Simulation summary

[r²SCAN] Ca2Mg(CO3)3 (space group No. 19): shear modulus = 34 GPa, Young's modulus = 85 GPa
[r²SCAN] Y3Pt3Zn (space group No. 63): states at the Fermi level per eV per atom of its element (Y 4d) = 0.74, states at the Fermi level per eV per atom of its element (Pt 5d) = 0.17, states at the Fermi level per eV per atom of its element (Zn 3d) = 0.008
[r2SCAN+rVV10] C17H15BrO4 (space group No. 2): electrons per atom (filled shells, C 2p) = 2.8, band centre from the valence band top (filled shells, C 2p) = -4.49 eV, electrons per atom (filled shells, H 1s) = 0.7, band centre from the valence band top (filled shells, H 1s) = -5.21 eV, electrons per atom (filled shells, O 2p) = 4.5, band centre from the valence band top (filled shells, O 2p) = -3.62 eV
[MS2] Cr3Ir (space group Pm-3n), at 5 GPa: density of states within about 0.2 eV of the Fermi level = 1.328 states/eV per atom
[r²SCAN] Mg3AuGa3Ge2 (space group No. 189): states at Fermi level with spin-orbit coupling = 0.23 per eV per atom
[HSE06] SnSe (space group P63mc): volume = 40 Å³/atom; vs expt.: SnSe (Fm-3m): volume = 27.27 Å³/atom (diffraction)
[r2SCAN+rVV10] K2GeTe5 (space group No. 140): energy above hull = 0.0 meV/atom, cohesive energy = 2.89 eV/atom, density = 4.90 g/cm³, formation energy with spin-orbit coupling = -0.580 eV/atom
[r2SCAN+rVV10] TiSi(210)/PbSe(100) interface: shortest distance across = 2.40 Å
[r²SCAN] MgCu2SiSSe3 (space group P1), P1 order with 50% unlike pairs: mean electron mass = 0.18 m_e
[r2SCAN+U] KV(CO3)2 (space group No. 2): hole mass (at 3° from [1−10]) = 10 m_e, hole mass (at 4° from [110]) = 27 m_e
[r²SCAN] TlNpVO6 (space group C2): distance to the next valence band of its spin = 0.72 eV, distance to the valence top of the other spin = 0.60 eV
[r2SCAN+U] Er2Mn2O7 (space group No. 227), at 300 K: lattice thermal conductivity = 4.9 W/(m K), isotopically pure lattice thermal conductivity = 4.9 W/(m K), lattice thermal conductivity in 100 nm grains = 3.1 W/(m K), lattice thermal diffusivity = 1.7 mm²/s, isochoric heat capacity = 2.85 MJ/(m³ K), heat capacity weighted anharmonic linewidth percent of frequency = 2.5
[HSE06] MnSc2Se4 (space group No. 12): theoretical least direct gap = 1.69 eV
[HSE06] Ga3AlN4 (space group No. 156): theoretical smallest direct gap = 3.642 eV; vs expt.: Ga3AlN4 (alloy, P63mc): band gap = 3.95 eV (film, 106 nm, 300 K, spectroscopic ellipsometry)
[r2SCAN with HSE06 band edges] DyOF (space group No. 166), F vacancy (V_{F}), in the growth that favours it most (remark: further charges may be stable): formation energy with Fermi level at valence band top (charge +1) = -4.58 eV, formation energy with Fermi level at valence band top (charge -1) = 6.18 eV
[r²SCAN] Sc8CO3N3 (space group No. 166): reflectance (450 nm) = 16 %, reflectance (550 nm) = 27 %, reflectance (633 nm) = 27 %, reflectance (650 nm) = 28 %
[r²SCAN] Ta4CN (space group No. 12): mean Bader basin volume (Ta) = 15.1 Å³, mean Bader basin volume (C) = 10.9 Å³, mean Bader basin volume (N) = 10.1 Å³
[r²SCAN] AuV2S4 (031) (space group No. 44), terminated by S over Au, S and V and, on the other side, terminated by V over S and S: mean surface energy = 0.84 J/m², mean tensile surface stress averaged over directions = 0.3 N/m
[r²SCAN] ScPdSn2 (space group No. 123): interband ε2 (0.5 eV) = 49, interband ε2 (0.75 eV) = 32, interband ε2 (1 eV) = 25, interband ε2 (1.25 eV) = 23, interband ε2 (1.5 eV) = 27, interband ε2 (2 eV) = 22
[HSE06] NaSb3O4Cl2 (space group Amm2): theoretical band gap = 2.8 eV
[r²SCAN] YbAgAuSi2 (space group No. 119): reflectance (450 nm) = 43 %, reflectance (550 nm) = 43 %, reflectance (633 nm) = 44 %, reflectance (650 nm) = 43 %
[HSE06] La2CuIrO6 (space group No. 12): sizes of the largest moments within atomic spheres (Cu) = 0.74 μB, sizes of the largest moments within atomic spheres (Ir) = 0.54 μB, sizes of the largest moments within atomic spheres (O) = 0.12 μB; vs expt.: La2CuIrO6 (triclinic double perovskite, P-1): ordered moment = 0.69 μB (for Cu, 1.6 K, neutron powder diffraction), ordered moment = 0.45 μB (for Ir, 1.6 K, neutron powder diffraction)
[HSE06] Ga(IO3)3 (space group P63): theoretical band gap = 4.9 eV; vs expt.: optical gap = 3.94 eV (at an unstated temperature, by optical measurement)
[r2SCAN+U] Sr3CoScO6 (space group No. 167): rms displacement along one axis at 0 K (Sr) = 0.037 Å, rms displacement along one axis at 0 K (Co) = 0.034 Å, rms displacement along one axis at 0 K (Sc) = 0.038 Å, rms displacement along one axis at 0 K (O) = 0.055 Å
[BEEF-vdW] CoRhNi2Cu3 (space group No. 11): density of states within about 0.4 eV of the Fermi level = 0.959 states/eV per atom, spin polarisation near the Fermi level = -49.17 %, largest spin moment on one atom = 1.571 μB
[r²SCAN] La3Ni2Zn (space group No. 14): mean Bader basin volume (La) = 24.8 Å³, mean Bader basin volume (Ni) = 22.7 Å³, mean Bader basin volume (Zn) = 18.5 Å³
[an independent-particle absorption spectrum (r2SCAN, shifted to HSE06's gap)] Ba2HfTiO6 (space group No. 123), gap: HSE06, wavelength: 193, thickness: 500: theoretical height of the onset of absorption above the band gap = 0.16 eV, refractive index at 193 nm = 2.03, birefringence at 193 nm = 0.353
[r2SCAN+rVV10] amorphous As38Se36Te26 (remark: a learned potential made the glass): mean Born charge (As) = 1.45 e, mean Born charge (Se) = -1.32 e, mean Born charge (Te) = -0.38 e
[HSE06] Rb2TlFeF6 (space group No. 14): theoretical band gap = 4.0 eV
[r²SCAN] Fe3Ni4Zn (space group No. 47): unscreened plasma energy of free electrons = 5.69 eV, least unscreened plasma energy over polarisations = 5.11 eV, lowest plasmon = 11.77 eV, plasmonic quality −ε1/ε2 at 633 nm = 0.25, sunlight absorbed by an opaque piece = 34 %, daylight through a 10 nm film = 20 %
[r2SCAN+rVV10] Cu2InAlSeS3 (space group No. 1): density = 4.55 g/cm³, energy above competing phases = 25 meV/atom, cohesive energy = 4.07 eV/atom
[r²SCAN] Gd2SiO4Te (space group No. 57): electrons per atom (filled shells, Gd 5d) = 1.4, band centre from the valence band top (filled shells, Gd 5d) = -4.71 eV, electrons per atom (filled shells, Gd 4f) = 7.1, band centre from the valence band top (filled shells, Gd 4f) = -5.34 eV, electrons per atom (filled shells, Si 3p) = 0.9, band centre from the valence band top (filled shells, Si 3p) = -6.87 eV